DFT results

With r2SCAN+rVV10 with HSE06 band edges, we obtain for Pb3O4(100) with a ZnTe(110) overlayer a valence offset (film less substrate) of 1.52 eV and a conduction offset (film less substrate) of 1.81 eV. Calculations on Y5BTe4 (space group I4, no. 79) with r2SCAN+rVV10 yield a field gradient Vzz (B) of 0.77 ×10²¹ V/m², a field gradient's asymmetry (B) of 0.00, a quadrupole coupling size (B) of 0.754 MHz, a highest NQR line (B) of 0.377 MHz, a field gradient Vzz (Te) of 5.33 ×10²¹ V/m² and a field gradient's asymmetry (Te) of 0.15. Calculations on an Au atom occupying a Ni lattice site in NiAgCu2Al6 (space group P3m1, no. 156) (1 in 4) with BEEF-vdW yield a density of states within about 0.4 eV of the Fermi level of 0.282 states/eV per atom. Calculations on Sc5Ga2Ge2 (space group Cmce, no. 64) with r2SCAN yield an electrons per atom (filled shells, Ge 4s) of 1.5, a band centre from the Fermi level (filled shells, Ge 4s) of -8.23 eV, an electrons per atom (filled shells, Ge 4p) of 3.3 and a band centre from the Fermi level (filled shells, Ge 4p) of -1.98 eV. Calculations on AlTiO3 (space group P1, no. 1) with r2SCAN+U yield a magnetic moment of 0.00 μB per atom. Calculations on RbY2TlS4 (space group P-6m2, no. 187) with PBEsol yield a volume of 25.7 Å³ per atom. With r2SCAN+rVV10, we obtain for C22H18CoN2O10 (space group P-1, no. 2) a field gradient Vzz (N) of -6.80 ×10²¹ V/m², a field gradient's asymmetry (N) of 0.19, a quadrupole coupling size (N) of 3.36 MHz, a highest NQR line (N) of 2.68 MHz, a field gradient Vzz (Co) of -16.3 ×10²¹ V/m² and a field gradient's asymmetry (Co) of 0.18. With r2SCAN+rVV10, we obtain for C15H14BrN (space group Cc, no. 9) a mean Bader charge (C) of 0.05 e, a mean Bader charge (H) of 0.05 e, a mean Bader charge (N) of -1.29 e and a mean Bader charge (Br) of -0.09 e. Calculations on VTaMoMn (space group P4_2/mmc, no. 131) with SevenNet-l3i5 (machine-learned potential) yield a formation energy of -0.11 eV per atom. Calculations on Ba4Sn3VO12 (space group I4/mmm) with r2SCAN+U yield an energy above hull of 49 meV/atom, a density of 6.97 g/cm³ and a formation energy with spin-orbit coupling of -2.616 eV/atom. Calculations on germanium monosulfide (space group Imm2, no. 44) with HSE06 yield a calculated band gap of 0.87 eV. Measurements on GeS (phase not stated) find a band gap of 1.65 eV (direct). Calculations on crystalline HfTaC2 in contact with ZrO2, with 2 O/nm² at the interface with r2SCAN (remark: a learned potential made the glass) yield a work function of the parted electrode of 5.416 eV and a unrelaxed work of separation of 4.160 J/m². Calculations on Ru2Rh4Pt3 (space group C2/m, no. 12) with r2SCAN yield a states at Fermi level with spin-orbit coupling of 1.01 per eV per atom and a cohesive energy with spin-orbit coupling of 5.44 eV/atom. Calculations on double perovskite Ba2LuRuO6 with optPBE-vdW yield a largest spin moment on one atom of 1.917 μB. In experiments on it, the ordered moment is 2.06 μB (powder, for Ru, neutron diffraction). Calculations on calcium oxide (space group P6_3mc, no. 186) with rVV10 yield a lowest optical phonon at the zone centre (negative if imaginary) of 97.76 cm⁻¹. With r2SCAN, we obtain for CaScAlSiO6 (space group C2, no. 5) (remark: signs depend on the cell's orientation) an ions' part of the Pockels coefficient (r32) of 0.38 pm/V, an ions' part of the Pockels coefficient (r43) of 0.36 pm/V, an ions' part of the Pockels coefficient (r22) of 0.26 pm/V, an ions' part of the Pockels coefficient (r63) of 0.13 pm/V, an ions' part of the Pockels coefficient (r52) of 0.06 pm/V and an ions' part of the Pockels coefficient (r61) of 0.08 pm/V. With r2SCAN, we obtain for Nb3W3Mo2 (space group Cmm2, no. 35) (+2% uniaxial strain along [100]) a lattice constant a of 3.263 Å, a lattice constant b of 4.509 Å, a lattice constant c of 18.11 Å, a density of 12.74 g/cm³, a mean distance to the nearest neighbour of 2.757 Å and a shortest distance from Nb to its first shell of neighbours of 2.783 Å. Calculations on Ce3Tl (space group Pm-3m, no. 221) with r2SCAN yield a nearest neighbours (Ce–Ce) of 3.47 Å and a nearest neighbours (Ce–Tl) of 3.47 Å. Calculations on a 2D sheet of VSb3Se8 (space group R-3m, no. 166) (2 layers) with LDA yield a largest spin moment on one atom of 0.911 μB. Calculations on Y4NiRh3 (space group Pmmm, no. 47) with r2SCAN yield a wavelength (dip in reflectance) of 490 nm and a reflectance (dip in reflectance) of 36 %. With HSE06, we obtain for PbTe2 (space group I4/mcm) a calculated band gap of 0.00 eV. With r2SCAN+rVV10, we obtain for Rb2TcCl5F (space group I4mm, no. 107) a hole mass (in the ab plane) of 4.0 m_e and a hole mass (along c) of 2.3 m_e. With r2SCAN, we obtain for MgHg2Te3 (space group Cc, no. 9) an electronic permittivity by r2SCAN of 9.39. With r2SCAN+rVV10, we obtain for a film of NdHg(100) on NbAs(001) a shortest distance across of 3.07 Å.